DFT results

r2SCAN+rVV10 predicts that PSbTe3 (#12) has a N(E) within ~0.2 eV of EF of 0.060 states/eV per atom.
HSE06 gives the Al3Hf3IrSi2(10-10) surface (#189) (22.7 Å film) a N(E) within ~0.2 eV of EF of 0.409 states/eV per atom.
r2SCAN+SOC predicts that PbRh2Sn3 (#42) has a N(E) within ~0.2 eV of EF of 0.394 states/eV per atom.
PBEsol predicts that the Ga4HfV2(101) surface (#139) (8.0 Å film) has a N(E) within ~0.2 eV of EF of 0.841 states/eV per atom.
LAK gives Ta2Ni7 (C2/m) a N(E) within ~0.2 eV of EF of 0.666 states/eV per atom.
r2SCAN predicts that Ti3TaC2N2 (R-3m) has a N(E) within ~0.2 eV of EF of 0.338 states/eV per atom.
optB88-vdW gives L12 Cu3Pd a N(E) within ~0.2 eV of EF of 0.374 states/eV per atom and an avg. Fermi velocity vF of 7.093 10⁵ m/s.
rev-vdW-DF2 predicts that SSnTe (#39) has a N(E) within ~0.2 eV of EF of 0.393 states/eV per atom.
HISS gives C2GaSiTi4 (#187) a N(E) within ~0.2 eV of EF of 0.268 states/eV per atom.
rSCAN predicts that SnV2 (#139) has a N(E) within ~0.2 eV of EF of 0.638 states/eV per atom and an avg. Fermi velocity vF of 3.362 10⁵ m/s.
PBEsol gives the Au3Cu2(001) surface (#12) (8.9 Å film) (remark: doubtful: the k-mesh, or the interpolation on it, may be too coarse) a N(E) within ~0.2 eV of EF of 0.270 states/eV per atom.
vdW-DF3-opt2 gives YPt5Al2 (I4/mmm) a N(E) within ~0.2 eV of EF of 0.224 states/eV per atom.
r2SCAN predicts that Sr2PdCu (R3m) (-2% biaxial strain in the (11-20) plane) has a N(E) within ~0.2 eV of EF of 0.642 states/eV per atom, an avg. Fermi velocity vF of 4.873 10⁵ m/s, an energy relative to the unstrained structure of 4.007 meV/atom and a mean in-plane normal stress in the tension-positive convention of -0.984 GPa.
r2SCAN gives nickel disilicide (NiSi2) (#140) (on the lattice of NiAl2) a N(E) within ~0.2 eV of EF of 0.379 states/eV per atom, a direction-averaged ωp of 5.389 eV, an ab-plane unscreened plasma frequency of 5.768 eV, a (ρλ)_avg over directions of 11.80 10⁻¹⁶ Ω m² and a basal-plane ρλ of 10.39 10⁻¹⁶ Ω m². Measurements on unstrained NiSi2 (Fm-3m) find a plasma energy of 4.6 eV.
LDA predicts that Hg2Sb2Zn (#156) (+1% biaxial strain in the (0001) plane, other dimensions held) has a N(E) within ~0.2 eV of EF of 0.452 states/eV per atom.
HSE06 predicts that CoNiPt4 (#123) has a N(E) within ~0.2 eV of EF of 0.338 states/eV per atom, an electron spin polarization in an energy window around EF of -15.56 % and a largest local spin magnetic moment μ_spin of 2.366 Bohr magnetons.
optB88-vdW gives Ti3Co (P63/mmc) a N(E) within ~0.2 eV of EF of 1.619 states/eV per atom.
r2SCAN predicts that Ba2CuGe3Pt4 (#115) has a N(E) within ~0.2 eV of EF of 0.541 states/eV per atom.
GAM gives Co4Hf3Zn (#166) a N(E) within ~0.2 eV of EF of 0.401 states/eV per atom, an electron spin polarization in an energy window around EF of 65.59 % and a largest local spin magnetic moment μ_spin of 0.880 Bohr magnetons.
PBEsol predicts that HfZr3N2 (Amm2) has a N(E) within ~0.2 eV of EF of 0.487 states/eV per atom.
HSE06 predicts that Hf2Sb3Sn (#115) (+0.75% biaxial strain in the (100) plane) has a N(E) within ~0.2 eV of EF of 0.334 states/eV per atom, an energy relative to the unstrained structure of 1.440 meV/atom and a mean in-plane normal stress in the tension-positive convention of 1.206 GPa.
BLYP gives InMgSbSn (#99) a N(E) within ~0.2 eV of EF of 0.383 states/eV per atom and an avg. Fermi velocity vF of 8.341 10⁵ m/s.
HSE06 gives GaMgScZn (#47) a N(E) within ~0.2 eV of EF of 0.281 states/eV per atom and an avg. Fermi velocity vF of 8.615 10⁵ m/s.
HSE06 predicts that AgSn3Sr (#107) has a N(E) within ~0.2 eV of EF of 0.265 states/eV per atom.
PBEsol gives the AgAl3Ga2(010) surface (#12) (4.3 Å film) (remark: doubtful) a N(E) within ~0.2 eV of EF of 0.444 states/eV per atom.
PBEsol predicts that Al2CSc4SiZr2 (#139) has a N(E) within ~0.2 eV of EF of 0.469 states/eV per atom.
WC predicts that Hf3NiRu2 (#123) has a N(E) within ~0.2 eV of EF of 0.692 states/eV per atom.
PBEsol+D3(BJ) predicts that the (11-20) surface of CaMgAu2 (R-3m) (9.3 Å film) has a N(E) within ~0.2 eV of EF of 0.432 states/eV per atom.
r2SCAN predicts that Pt5Ru (#65) has a N(E) within ~0.2 eV of EF of 1.470 states/eV per atom.
r2SCAN gives the (11-20) surface of ZrPtGe (P63mc) (6.4 Å film) a N(E) within ~0.2 eV of EF of 0.739 states/eV per atom.
HSE06 gives Sr2PdLiAs2 (P-6m2) a N(E) within ~0.2 eV of EF of 0.188 states/eV per atom.
rSCAN gives indium bismuthide (InBi) (#123) a N(E) within ~0.2 eV of EF of 0.557 states/eV per atom.